We ran DFT-r2SCAN on Ag5 F12 H2 (C2/m, no. 12) (remark: the magnetic order is undecided) and found that its magnetization M is 0.05 μB per atom.

We ran r2SCAN+rVV10 on amorphous Al62Hf38 oxide (remark: a learned potential made the glass) and found that its volumetric mass density is 6.06 g/cm^3.

We ran r2SCAN+rVV10 on Bi1 C1 Ti2 (Pmmn, no. 59) and found that its shear modulus is 37.8 GPa, its Young modulus is 95.7 GPa, its Poisson's ratio is 0.27, its crystal density is 7.47 g/cm^3, its bulk modulus (K) is 49.7 GPa and its universal anisotropic index is 7.9.

We ran DFT-r2SCAN on Co2 Fe3 Ni3 (Immm, no. 71) and found that its unscreened Drude ħω_p is 6.62 eV, its minimum Drude plasma frequency over polarization directions is 6.52 eV, its lowest plasmon energy ħω_pl is 11.89 eV, its localized surface plasmon resonance quality factor −ε_1/ε_2 at 633 nm is 0.28, its total solar absorptance of an opaque surface is 33 % and its visible light transmittance of a 10 nm film is 19 %.

When the (051) surface of Bi2As (Imma) is calculated with r2SCAN+rVV10, the surface energy σ is 0.25 J m-2.

When Li2 O6 Te1 W1 (P21/c, no. 14) is calculated with r2SCAN + spin-orbit coupling, the VB spin splitting is 0.00 meV, the spin-splitting coefficient α_VB is 0.00 eV Å, the conduction-band spin splitting is 0.00 meV and the SOC-induced spin-splitting parameter α (conduction band) is 0.00 eV Å.

When Co1 N3 Ra3 (P63/m, no. 176) is calculated with DFT-r2SCAN, the V_zz at the Ra nucleus is 23.0 ×10²¹ V/m², the (V_xx − V_yy)/V_zz at the Ra site is 0.36, the V_zz at the Co nucleus is 4.97 ×10²¹ V/m², the (V_xx − V_yy)/V_zz at the Co site is 0.00, the unsigned quadrupole coupling constant (QCC) of Co is 50.5 MHz and the maximum cobalt nuclear quadrupole resonance (NQR) frequency is 10.8 MHz.

When alpha-Ta5Si3 is calculated with DFT-r2SCAN, the magnetization M is 0.00 μB per atom.

When Ag1 Cl5 Li1 Tl1 (C2/c, no. 15) is calculated with r2SCAN+rVV10, the volume is 24.3 A^3/atom.

We ran DFT-r2SCAN on Au1 In3 (P42/n, no. 86) and found that its calculated electronic band gap is 0.00 eV.

When Ca2 Cu3 Rh1 (R-3m, no. 166) is calculated with DFT-r2SCAN, the volume is 16.8 A^3/atom.

When garnet-type Co3Al2Si3O12 is calculated with DFT-HSE06, the volume is 9.4 A^3/atom. As measured, Co3Al2Si3O12 (Ia-3d) has a volume of 9.41 Å³/atom (diffraction).

When Al4 C1 N2 O1 (I-42m, no. 121) (at 12 GPa) is calculated with PBEsol+D3(BJ), the calculated electronic band gap is 1.87 eV.

When γ′-TiNi3 is calculated with MACE-MPA-0 (machine-learned potential), the volume is 11.8 A^3/atom. Experimentally, TiNi3 (P63/mmc) has a volume of 11.67 Å³/atom (diffraction).

When Ga1 N5 O1 P2 Si1 (P1, no. 1) (temperature: 300) is calculated with Boltzmann equation in r2SCAN, the isotropic average of the lattice thermal conductivity tensor at 300 K (Boltzmann transport, r2SCAN meta-GGA) is 39.65 W/mK, the lattice thermal conductivity along the least conductive direction at 300 K (r2SCAN) is 32.3 W/mK, the ratio of largest to smallest principal lattice thermal conductivity at 300 K from the phonon Boltzmann equation at the r²SCAN level is 1.42, the average frequency-normalised phonon linewidth at 300 K (Boltzmann transport, r2SCAN) is 0.57 % and the ratio of coherence conductivity κ_c to total lattice thermal conductivity κ_L at 300 K (BTE with the r2SCAN functional) is 0.26 %.

We ran DFT-HSE06 on interstitial Co in YCoO3 (Pnma) and found that its (+/2+) CTL above the VBM is 1.75 eV and its (+/2+) CTL below the CBM is 1.42 eV.